Calculated properties

formula	symmetry	system	theory	result	experiment
rhombohedral LaOF	-	-	PET-OMAD-S (machine-learned potential)	frequency of the lowest Γ-point optical mode (negative values denote imaginary frequencies) 111.2 1/cm; mean linear thermal expansivity at 300 K 12.54 ppm/K; average Grüneisen parameter at 300 K 1.842; Cp at 300 K 67.11 J/(mol K); entropy (298.15 K) 75.84 J/(mol K)	-
LiNbO3-type LiOsO₃	-	-	DFT-PBEsol	frequency of the lowest Γ-point optical mode (negative values denote imaginary frequencies) 173.1 1/cm; mean linear thermal expansivity at 300 K 9.189 ppm/K; average Grüneisen parameter at 300 K 1.447; Cp at 300 K 96.90 J/(mol K); entropy (298.15 K) 87.95 J/(mol K)	-
hexagonal-diamond Ge	-	-	DFT-PBEsol	frequency of the lowest Γ-point optical mode (negative values denote imaginary frequencies) 45.79 1/cm; mean linear thermal expansivity at 300 K 5.828 ppm/K; CTE perpendicular to c at 300 K 5.691 ppm/K; c-axis coefficient of thermal expansion (CTE) at 300 K 6.102 ppm/K; average Grüneisen parameter at 300 K 0.709; Cp at 300 K 23.20 J/(mol K)	Ge (Fd-3m): linear thermal expansion coefficient 5.75 10⁻⁶/K (273 to 373 K), linear thermal expansion coefficient 5.75 10⁻⁶/K (300 K, handbook value), Grüneisen parameter 0.7 (single crystal, from expansion and compressibility), heat capacity 23.4 J/(mol K) (293 K, listed as c_v); Ge (cubic, Fd-3m): linear thermal expansion coefficient 5.7 10⁻⁶/K
Ga₃AlP₄	P4̄m2	-	PET-OMAD-S (machine-learned potential)	frequency of the lowest Γ-point optical mode (negative values denote imaginary frequencies) 81.63 1/cm; mean linear thermal expansivity at 300 K 4.267 ppm/K; average Grüneisen parameter at 300 K 0.571; Cp at 300 K 173.60 J/(mol K); entropy (298.15 K) 205.84 J/(mol K)	-
wurtzite AlN	-	at 20 GPa	DFT-PBEsol	frequency of the lowest Γ-point optical mode (negative values denote imaginary frequencies) 234.6 1/cm; mean linear thermal expansivity at 300 K 1.570 ppm/K; CTE perpendicular to c at 300 K 2.006 ppm/K; c-axis coefficient of thermal expansion (CTE) at 300 K 0.696 ppm/K; average Grüneisen parameter at 300 K 0.531; Cp at 300 K 28.20 J/(mol K)	AlN (P63mc) at ambient pressure: linear thermal expansion coefficient 4.6 10⁻⁶/K (ceramic, 98% AlN), heat capacity 30.6 J/(mol K) (ceramic); AlN (hexagonal, P63mc) at ambient pressure: linear thermal expansion coefficient 4.2 10⁻⁶/K (along c); AlN (wurtzite, P63mc) at ambient pressure: linear thermal expansion coefficient 5.3 10⁻⁶/K (in the basal plane, 293 to 1073 K, X-ray diffraction)
NiAs-type PtSb	-	-	DFT-PBEsol	frequency of the lowest Γ-point optical mode (negative values denote imaginary frequencies) 53.16 1/cm; mean linear thermal expansivity at 300 K 10.40 ppm/K; CTE perpendicular to c at 300 K 13.00 ppm/K; c-axis coefficient of thermal expansion (CTE) at 300 K 5.215 ppm/K; average Grüneisen parameter at 300 K 2.228; Cp at 300 K 50.28 J/(mol K)	-
KYO₂	R3̄m	-	DFT-PBEsol	frequency of the lowest Γ-point optical mode (negative values denote imaginary frequencies) 106.6 1/cm; mean linear thermal expansivity at 300 K 12.59 ppm/K; CTE perpendicular to c at 300 K 9.835 ppm/K; c-axis coefficient of thermal expansion (CTE) at 300 K 18.10 ppm/K; average Grüneisen parameter at 300 K 1.438; Cp at 300 K 87.44 J/(mol K)	-
alpha-WC	-	-	DFT-PBEsol	frequency of the lowest Γ-point optical mode (negative values denote imaginary frequencies) 590.0 1/cm; mean linear thermal expansivity at 300 K 3.419 ppm/K; CTE perpendicular to c at 300 K 3.583 ppm/K; c-axis coefficient of thermal expansion (CTE) at 300 K 3.091 ppm/K; average Grüneisen parameter at 300 K 1.487; Cp at 300 K 35.16 J/(mol K)	linear thermal expansion coefficient 5.2 10⁻⁶/K (α, hexagonal, 298 to 1273 K), linear thermal expansion coefficient 5.2 10⁻⁶/K (hexagonal, in the basal plane, 273 to 2673 K), linear thermal expansion coefficient 4.9 10⁻⁶/K (along c), heat capacity 35.7 J/(mol K) (298 K)